Simulation summary

Q: What does HSE06+D3 give for a sheet of Hf2SSe3 (Pmn21) (3 layers)?
A: The energy of cleavage is 0.24 J m-2.

Task: estimate the DFT (PBEsol) result for CuAl2-type AgIn2 (-3% (001) biaxial strain) (remark: without LO-TO splitting).
Answer: maximum zone-center phonon frequency (no LO-TO splitting) 171 cm^-1

Q: What does r²SCAN+rVV10 with HSE06 band edges give for the Ti_Ta defect in tetragonal AgCu2TaSe4 (#111) (growth conditions most conducive to defect formation)?
A: The defect formation enthalpy with the Fermi energy at midgap is 0.08 eV.

Q: What does r²SCAN with HSE06 band edges give for the BAs(110)–Zr interface (remark: this method failed a lab check: a barrier's change between two contacts on one III–V crystal; this method failed a lab check: a barrier's change between two nitrides or other such compounds on Si or Ge)?
A: The n-type SBH is 1.06 eV and the p-type SBH is 0.70 eV.

Q: What does DFT (PBEsol) give for Co3Ga4 (R-3m) (remark: without LO-TO splitting)?
A: The maximum zone-center phonon frequency (no LO-TO splitting) is 269 cm^-1.

Task: estimate the r2SCAN meta-GGA result for orthorhombic TiTa5Fe6 (#71).
Answer: principal EFG component V_zz at the Ti site -0.12 ×10²¹ V/m², Ti quadrupolar asymmetry parameter η_Q 0.73, magnitude of the Ti quadrupole coupling constant 0.708 MHz and maximum titanium nuclear quadrupole resonance (NQR) frequency 0.143 MHz

Q: What does r2SCAN meta-GGA give for tetragonal Zr3FeRh2 (#123)?
A: The ε_1 at 633 nm is -0.41 and the ε_2 at 633 nm is 18.

Task: estimate the r2SCAN meta-GGA result for monoclinic Sr2RuN2 (#12).
Answer: shortest Ru–N bond length 1.93 Å and shortest Sr–N bond length 2.52 Å

Q: What does r2SCAN meta-GGA give for orthorhombic Ti12MoSn3 (#47)?
A: The d_NN(Ti–Ti) is 2.49 Å, the shortest Ti–Mo bond length is 2.72 Å and the shortest Ti–Sn bond length is 2.87 Å.

Q: What does r²SCAN+rVV10 give for monoclinic K2Cu2ThSe4 (#12)?
A: The average electron effective mass is 0.80 m_e.

Q: What does r²SCAN+rVV10 give for In2SbAs (P-4m2)?
A: The phonon contribution to the Helmholtz free energy (T = 50 K) is 23 meV/atom, the phonon contribution to the Helmholtz free energy (T = 100 K) is 16 meV/atom, the phonon contribution to the Helmholtz free energy (T = 200 K) is -10 meV/atom, the phonon contribution to the Helmholtz free energy (T = 298 K) is -47 meV/atom, the phonon contribution to the Helmholtz free energy (T = 600 K) is -206 meV/atom and the phonon contribution to the Helmholtz free energy (T = 1000 K) is -476 meV/atom.

Q: What does r2SCAN meta-GGA give for tetragonal EuZn2Ge2 (#139)?
A: The C_abs/V of a small sphere in water (400–700 nm) is 11 μm²/μm³ and the C_abs/V of a small sphere in water (700–1350 nm) is 5.6 μm²/μm³.

Task: estimate the r2SCAN meta-GGA result for tetragonal BaLa5Zn4 (#123).
Answer: elastic stiffness constant C11 54.5 GPa, elastic stiffness constant C12 20.9 GPa, elastic stiffness constant C13 21.5 GPa, elastic stiffness constant C33 35.3 GPa, elastic stiffness constant C44 15.4 GPa and elastic stiffness constant C66 22.4 GPa

Task: estimate the r2SCAN meta-GGA result for cubic Y6Pd13Al4 (#229).
Answer: principal EFG component V_zz at the Y site 2.81 ×10²¹ V/m², Y quadrupolar asymmetry parameter η_Q 0.00, principal EFG component V_zz at the Al site 3.34 ×10²¹ V/m², Al quadrupolar asymmetry parameter η_Q 0.00, magnitude of the Al quadrupole coupling constant 11.8 MHz and maximum aluminum nuclear quadrupole resonance (NQR) frequency 3.55 MHz

Task: estimate the r²SCAN with HSE06 band edges result for Zn vacancy in HgZnS2 (P-4m2) (remark: further charges may be stable).
Answer: zero-phonon line (ZPL) for hole capture at q = +1 0.95 eV and Franck–Condon relaxation energy on hole trapping by the +1 charge state 1.26 eV

Q: What does PET-MAD-S 1.6 (machine-learned potential) give for cubic Cs2NaAlF6 (#225)?
A: The volume is 15.8 A^3/atom.
Experiment gives Cs2NaAlF6 (R-3m) a volume of 16.46 Å³/atom (diffraction).

Task: estimate the r2SCAN meta-GGA result for monoclinic BaNdInO4 (#14).
Answer: K/G 2.30, v_l 5.07 km/s, transverse wave speed c_T 2.66 km/s, average speed of sound 2.98 km/s, Θ_D 352 K and κ_min 0.91 W/(m·K)

Q: What does DFT (PBEsol) give for rhombohedral Cs2K2ZnAs2 (#166) (remark: without LO-TO splitting)?
A: The maximum zone-center phonon frequency (no LO-TO splitting) is 321 cm^-1.

Task: estimate the DFT (PBEsol) result for B4P2AsSb (R3m) (remark: doubtful: the gap is so narrow that the bands may be inverted).
Answer: average electron effective mass 0.32 m_e

Q: What does r2SCAN meta-GGA give for half-Heusler TiPtSn (100) (terminated by Pt over TiSn, from the bulk band edges)?
A: The surface ionization energy is 4.95 eV.

Q: What does r²SCAN+rVV10 give for P63mc AlN(10-10) on P42/mnm IrO2(110) (remark: this method missed its lab check)?
A: The ion-clamped dielectric constant of the film perpendicular to its plane is 4.20.

Q: What does r2SCAN meta-GGA give for ZrSnS2 (R-3m)?
A: The shortest Zr–S bond length is 2.57 Å and the shortest Sn–S bond length is 2.84 Å.

Task: estimate the B3LYP result for orthorhombic KAg11V4O16 (#61) (geometry optimized with r2SCAN).
Answer: calculated direct band gap 2.48 eV

Task: estimate the r2SCAN meta-GGA result for cubic Ba2PtHfO6 (#225).
Answer: phonon contribution to the Helmholtz free energy (T = 50 K) 57 meV/atom, phonon contribution to the Helmholtz free energy (T = 100 K) 55 meV/atom, phonon contribution to the Helmholtz free energy (T = 200 K) 43 meV/atom, phonon contribution to the Helmholtz free energy (T = 298 K) 23 meV/atom, phonon contribution to the Helmholtz free energy (T = 600 K) -77 meV/atom and phonon contribution to the Helmholtz free energy (T = 1000 K) -265 meV/atom